Computed values

r²SCAN predicts that intermetallic La3Ru2Pd [P4/mmm, #123] has a mean interband ε2 from 800 to 2500 nm of 37.
r²SCAN gives intermetallic RhHg2 [P4/mmm, #123] a mean phonon frequency (Rh) of 151 cm-1 and a mean phonon frequency (Hg) of 84 cm-1.
HSE06 predicts that NaMnGeF5 [C2/c, #15] has a calculated least direct gap of 4.90 eV.
r2SCAN+rVV10 gives rhombohedral LaCuO2(01-12) on β-BaCu4S3(011) a work of separation of 0.931 J/m², a shortest distance across of 1.98 Å and an interface dipole of -0.790 eV.
HSE06 with spin–orbit coupling gives holes in Ag2HgSiSe3S [Cm] a highest power factor over relaxation time (with a coefficient of at least 100 microvolt per K, 300 K) of 9.1 ×10¹⁰ W/(m K² s).
r²SCAN predicts that intermetallic ZrPd2Au [I4/mmm, #139] has an absorption of a small sphere in water (400 to 700 nm) of 9.7 μm²/μm³ and an absorption of a small sphere in water (700 to 1350 nm) of 3.6 μm²/μm³.
r²SCAN gives intermetallic HfVFe4 [F-43m, #216] a net magnetic moment of 1.06 μB/atom.
r2SCAN shifted to the HSE06 gap predicts that Cs3Pu(PO4)2 [C2/m, #12] has a refractive index at 589 nm (nearly perpendicular to the ab plane) of 1.64, a refractive index at 589 nm (along b) of 1.67 and a refractive index at 589 nm (at 7° from a) of 1.67.
r²SCAN gives cerium nickel palladium germanide (Ce2NiPdGe4) [Amm2, #38] a nearest neighbours (Ni–Ge) of 2.33 Å, a nearest neighbours (Pd–Ge) of 2.45 Å, a nearest neighbours (Ce–Ge) of 3.15 Å and a nearest neighbours (Ce–Pd) of 3.27 Å.
HSE06 with spin–orbit coupling predicts that holes in the valence band of Ag6SbAsS6 [R3, #146] has a Seebeck coefficient at 600 K (doping 1e+18 per cm³) of 509 μV/K, a Seebeck coefficient at 600 K (doping 1e+19 per cm³) of 313 μV/K and a Seebeck coefficient at 600 K (doping 1e+20 per cm³) of 136 μV/K.
optB86b-vdW predicts that Ag2Bi4O7 [Cc] has a density of 8.89 g/cm³.
r²SCAN gives ordered MgHf0.5Zr4.5 [P4/mmm, #123] a field gradient Vzz (Mg) of 0.24 ×10²¹ V/m², a field gradient's asymmetry (Mg) of 0.00, a quadrupole coupling size (Mg) of 1.15 MHz, a highest NQR line (Mg) of 0.345 MHz, a field gradient Vzz (Hf) of -7.24 ×10²¹ V/m² and a field gradient's asymmetry (Hf) of 0.00.
r2SCAN+rVV10 gives C16H12FNO5S [P-1, #2] a distance to the next valence band of 0.08 eV.
r2SCAN+U gives francium sodium molybdenum fluoride (Fr2NaMoF6) [Fm-3m, #225] a sizes of spin moments (with spin-orbit coupling, Mo) of 1.77 μB and a net spin moment (with spin-orbit coupling) of 3.00 μB per formula unit.
r2SCAN+rVV10 gives W2OF8 [C2/m, #12] (+3.6% biaxial strain parallel to (001)) a volume of 16.1 Å³/atom.
r2SCAN+U gives protactinium plutonium oxide (Pa3PuO8) [Pm-3m, #221] a nearest neighbours (Pa–O) of 2.35 Å and a nearest neighbours (Pu–O) of 2.42 Å.
HSE06 gives Ni(NH3)2C2O4 [C2/m, #12] a calculated least direct gap of 4.29 eV.
r²SCAN predicts that intermetallic Ru12Al2In [I4/m, #87] (remark: doubtful: the average over energy may be far from the value at the Fermi level itself, and can even change the other way) has a density of states within about 0.4 eV of the Fermi level of 1.116 states/eV per atom.
r²SCAN gives the neutral Va_Ga defect in langasite-type Ba3Ga3NbSi2O14 (Ga-rich regime) a formation energy of 8.55 eV.
As measured, Cs2LiInCl6 (R-3m) has a highest zone-centre phonon of 321 cm⁻¹ (powder, Raman). r2SCAN+rVV10 predicts that cesium lithium indium chloride (Cs2LiInCl6) [R-3m, #166] (remark: without LO-TO splitting) has a highest zone-center phonon frequency of 317 cm-1.
r2SCAN+rVV10 gives ordered CdSnSb1.5As0.5 [C2, #5] a mean on site force constant (Cd) of 81 N/m, a mean on site force constant (Sn) of 140 N/m, a mean on site force constant (Sb) of 126 N/m and a mean on site force constant (As) of 134 N/m.
r²SCAN predicts that intermetallic Sr2Zn3Ga2 [C2/m, #12] has an elastic constant (C11) of 74.5 GPa, an elastic constant (C12) of 24.5 GPa, an elastic constant (C13) of 23.1 GPa, an elastic constant (C22) of 100 GPa, an elastic constant (C23) of 20.4 GPa and an elastic constant (C33) of 88.3 GPa.
r²SCAN gives scandium ruthenium hydride (ScRuH) [Pmma, #51] a unscreened plasma energy of free electrons of 3.15 eV, a least unscreened plasma energy over polarisations of 2.68 eV, a lowest plasmon of 14.88 eV, a sunlight absorbed by an opaque piece of 49 %, a daylight through a 10 nm film of 24 % and a width of hyperbolic range of 0.00 eV.
r²SCAN gives Sc5S6 [C2/m] an absorption of a small sphere in water (400 to 700 nm) of 12 μm²/μm³ and an absorption of a small sphere in water (700 to 1350 nm) of 30 μm²/μm³.
r²SCAN gives intermetallic Ba2Mg16Ga [R3m, #160] a mean energy of a set of vacancies of 1.05 eV.
r2SCAN+U gives andradite (Ca3Fe2Si3O12) a rms displacement along one axis at 0 K (Ca) of 0.045 Å, a rms displacement along one axis at 0 K (Fe) of 0.038 Å, a rms displacement along one axis at 0 K (Si) of 0.039 Å and a rms displacement along one axis at 0 K (O) of 0.052 Å.
r²SCAN predicts that intermetallic Sr2CuSn3 [Fmmm, #69] has a calculated band gap of 0.00 eV.
r²SCAN predicts that intermetallic CaPd14Bi [P4/mmm, #123] has a colour CIELAB (L*) of 83, a colour CIELAB (a*) of 0.00, a colour CIELAB (b*) of 5 and a colour CIELAB (C*) of 5.
SevenNet-0+D3(BJ) (machine-learned potential) predicts that ordered BaZr0.5Ti0.5O3 [Fm-3m, #225] has a formation energy of -3.29 eV/atom.
r²SCAN predicts that Ag2SiS3 [Cc, #9] (-1% uniaxial strain parallel to [010]) (remark: without LO-TO splitting) has a highest zone-center phonon frequency of 577 cm-1.
HSE06 gives intermetallic Pd2AgSn [P4/mmm, #123] a density of states within about 0.2 eV of the Fermi level of 0.427 states/eV per atom.
r²SCAN gives intermetallic La4Pt3Ag [Pmm2, #25] a formation energy of -1.02 eV/atom.